First-principles data

| Formula | Space group | Case | expt. | Functional | Volume [Å³ per atom] |
|---|---|---|---|---|---|
| Sr2Pd3In | P63/mmc | - | - | r²SCAN | 22 |
| Ni₂RhRu | I-4m2 | - | - | r²SCAN | 12 |
| V₂TiCN₂ | Cm | - | - | GGA-PBEsol | 9 |
| Ni3Ti-type Pt₃Ti | - | (10-10) in-plane biaxial strain of +0.5% | unstrained Pt3Ti (P-3m1): volume = 14.61 Å³/atom (diffraction) | MEAM (force field) | 15 |
| Al₁₀Fe₂Sc | Cmcm | - | - | r²SCAN | 15 |
| Fe2Ni | Pnma | - | - | r²SCAN | 11 |
| Co₁₅Mn₂La₂ | R-3m | - | - | r²SCAN | 13 |
| Ru₂GeSb | Pmc2₁ | - | - | r²SCAN | 17 |